We ran PET-MAD-S 1.6 (machine-learned potential) on BeZn3S4 (space group P-43m) and found that its Poisson's ratio (Voigt–Reuss–Hill average) is 0.273, its longitudinal wave speed cL in a polycrystal is 5.970 km/s, its vt (polycrystal) is 3.337 km/s and its Debye characteristic temperature from elastic data is 420.6 K.

We ran WC on half-Heusler ZrNiSn (space group F-43m) and found that its Poisson's ratio (Voigt–Reuss–Hill average) is 0.254, its longitudinal wave speed cL in a polycrystal is 5.495 km/s, its vt (polycrystal) is 3.156 km/s and its Debye characteristic temperature from elastic data is 393.6 K. When ZrNiSn (F-43m) is measured, the Poisson's ratio is 0.262 (half-Heusler, polycrystal, RUS) and the Debye temperature is 398 K (from elastic constants, speeds of sound).

We ran DFT (LDA) on Sc6Ga2O (space group Fm-3m) and found that its Poisson's ratio (Voigt–Reuss–Hill average) is 0.276, its longitudinal wave speed cL in a polycrystal is 5.845 km/s, its vt (polycrystal) is 3.250 km/s and its Debye characteristic temperature from elastic data is 416.4 K.

We ran DFT-PBEsol on Ti3Mo5 (space group Im-3m) and found that its Poisson's ratio (Voigt–Reuss–Hill average) is 0.435.

When KLi3Ta4O12 (space group Im-3) is calculated with DFT-PBEsol, the Poisson's ratio (Voigt–Reuss–Hill average) is 0.178, the longitudinal wave speed cL in a polycrystal is 6.308 km/s, the vt (polycrystal) is 3.947 km/s and the Debye characteristic temperature from elastic data is 581.7 K.

We ran DFT-HSE06 on PbCa3O4 (space group Pm-3m) and found that its Poisson's ratio (Voigt–Reuss–Hill average) is 0.243, its longitudinal wave speed cL in a polycrystal is 5.910 km/s, its vt (polycrystal) is 3.445 km/s and its Debye characteristic temperature from elastic data is 461.0 K.

When RbCrSe2 (space group R-3m) is calculated with DFT-PBEsol, the Poisson's ratio (Voigt–Reuss–Hill average) is 0.255, the longitudinal wave speed cL in a polycrystal is 4.132 km/s, the vt (polycrystal) is 2.370 km/s and the Debye characteristic temperature from elastic data is 272.3 K.

When TiVCr4 (space group F-43m) is calculated with DFT-PBEsol, the Poisson's ratio (Voigt–Reuss–Hill average) is 0.337, the longitudinal wave speed cL in a polycrystal is 7.113 km/s, the vt (polycrystal) is 3.527 km/s and the Debye characteristic temperature from elastic data is 507.2 K.